Simulation summary

1. manganese gallium selenide (I-42m): r²SCAN and PBEsol+U elastic constant (C11) 64.3 GPa, elastic constant (C12) 45.2 GPa, elastic constant (C13) 26.9 GPa, elastic constant (C33) 54.5 GPa, elastic constant (C44) 23.2 GPa, elastic constant (C66) 43.7 GPa
2. CrCmTeO6 (P-31c): r²SCAN+U sizes of spin moments (with spin-orbit coupling, Cr) 2.42 μB, sizes of spin moments (with spin-orbit coupling, Cm) 6.28 μB, net spin moment (with spin-orbit coupling) 3.84 μB per formula unit
3. Ge3SeTe2 (Pmmn), hole transport: r²SCAN + SOC (remark: The undoped crystal's own electrons and holes change the coefficient by 10 μV/K or more up to 10¹⁹ per cm³ at 600 K and up to 10²⁰ at 900 K, and the second set's often at heavier doping and lower temperature too. Those values hang on the gap, and on giving electrons and holes the same relaxation time. r2SCAN usually makes a gap too narrow. HSE06 gives these bands a gap of 0.44 eV) Seebeck coefficient at 900 K (doping 1e+19 per cm³) 126 μV/K, Seebeck coefficient at 900 K (doping 1e+20 per cm³) 196 μV/K, Seebeck coefficient at 900 K (doping 1e+21 per cm³) 94 μV/K
4. aluminum sulfide (Al7S10) (R32), hole transport: HSE06 + SOC Seebeck coefficient at 300 K (doping 1e+18 per cm³) 696 μV/K, Seebeck coefficient at 300 K (doping 1e+19 per cm³) 497 μV/K, Seebeck coefficient at 300 K (doping 1e+20 per cm³) 297 μV/K, Seebeck coefficient at 300 K (doping 1e+21 per cm³) 85 μV/K
5. BaMgB2O5 (C2), +0.5% biaxial strain in the (100) plane: HSE12s theoretical band gap 6.43 eV
6. Ba-Pt-In compound BaPtIn5 (P4/mmm): HSE06 lowest optical phonon at the zone centre (negative if imaginary) 43.50 cm⁻¹
7. AgMg2InS4 (I-42m), interstitial H, in the growth that favours it most: r²SCAN with HSE06 band edges formation energy with Fermi level in mid gap 1.29 eV
8. barium gallium tin sulfide (BaGa2SnS6) (C2/c): r²SCAN+rVV10 mean Bader charge (Ba) 1.51 e, mean Bader charge (Ga) 1.34 e, mean Bader charge (Sn) 1.67 e, mean Bader charge (S) -0.98 e
9. low-pressure magnesium boron nitride, Mg monovacancy, Wyckoff 4f, x = 1/3, y = 2/3, z = 0.12: r²SCAN with HSE06 band edges transition level above valence band (0/-1) 0.39 eV, transition level below conduction band (0/-1) 2.14 eV, transition level above valence band (-1/-2) 1.69 eV, transition level below conduction band (-1/-2) 0.84 eV
10. potassium actinium lanthanum selenide (K2AcLaSe4) (P2/m): r²SCAN (remark: without LO-TO splitting) highest zone-center phonon 160 cm⁻¹
11. yttrium gallium sulfide (Y3GaS6) (Cmc21), (110) facet, S termination above Y, S and S, from the bulk band edges: r²SCAN surface electron affinity 3.57 eV
12. copper cadmium aluminum sulfide (CuCdAlS3) (Cm), (001)-plane biaxial strain: +1%: PBEsol theoretical smallest direct gap 0.699 eV
13. Ta-Nb-Ni compound TaNbNi (Fmmm), neutral Ta monovacancy, supercell of 36 atoms: r²SCAN mean outward shift of the defect site's first shell of neighbours -0.016 Å, largest shift of a host atom 0.297 Å
14. monoclinic aluminum niobate: HSE06, of the electrons alone, at long wavelengths birefringence 0.093, refractive index 1.923
15. Ag3Cu3P2S8 (P1), Zn-for-Cu substitution (site 2 of 3), 1 of 6 replaced: GW (G0W0@r²SCAN) (remark: doubtful) theoretical widest gap near the Fermi level 0.720 eV; vs expt.: undoped Ag1.5Cu1.5PS4 (alloy, Pmn21): band gap 2.37 eV (diffuse reflectance)
16. Sr-Ir-Cu-Zn compound SrIrCuZn (R3m): r²SCAN theoretical band gap with spin-orbit coupling 0.00 eV
17. Pd3AuSn2 (Pmc21): r²SCAN states at the Fermi level 0.31 per eV per atom
18. AgAs2CuO6 (C2/c): r²SCAN field gradient Vzz (As) -15.5 ×10²¹ V/m², field gradient's asymmetry (As) 0.47, quadrupole coupling size (As) 117 MHz, highest NQR line (As) 60.4 MHz
19. strontium iron vanadium oxide (Sr3Fe2VO9) (P-3m1): r²SCAN+U nearest neighbours (V–O) 1.88 Å, nearest neighbours (Fe–O) 1.92 Å, nearest neighbours (Sr–O) 2.73 Å
20. AlBCu2Te4 (I-4): r²SCAN formation energy -0.14 eV per atom
21. beryllium selenate (I-4): PBEsol shear modulus (Hill average) 25.74 GPa, Young's modulus (Hill average) 59.97 GPa, elastic constant C11 68.29 GPa, elastic constant C12 -11.43 GPa, elastic constant C13 25.36 GPa
22. yttrium rhodium carbide (YRh3C) (Pm-3m): r²SCAN theoretical band gap 0.00 eV
23. Sr2Ti6O13 (C2/m): r²SCAN+U mean phonon frequency (Sr) 96 cm-1, mean phonon frequency (Ti) 314 cm-1, mean phonon frequency (O) 416 cm-1
24. NbNi (P4/mmm): LDA lowest optical phonon at the zone centre (negative if imaginary) 187.6 cm⁻¹